Computed values

Crystal  Symmetry  Method  Result  experimental value
Sc₄SiSb  P2₁/m, no. 11  r²SCAN  largest sphere-integrated spin magnetic moment 0.39 μB  -
Ba₂V₅O₉  P4/mmm, no. 123  r2SCAN+U  largest sphere-integrated spin magnetic moment 1.40 μB  -
Cs₃BiPu₂Te₆  C2/m, no. 12  r2SCAN+rVV10  largest sphere-integrated spin magnetic moment 4.97 μB  -
hexagonal SrMnO₃  P6₃/mmc, no. 194  r2SCAN+U  largest sphere-integrated spin magnetic moment 2.51 μB; stabilization energy of the best altermagnetic state over the best competing magnetic state -60 meV per magnetic atom  SrMnO3 (Pm-3m): ordered moment 2.6 μB (for Mn, 77 K, neutron diffraction)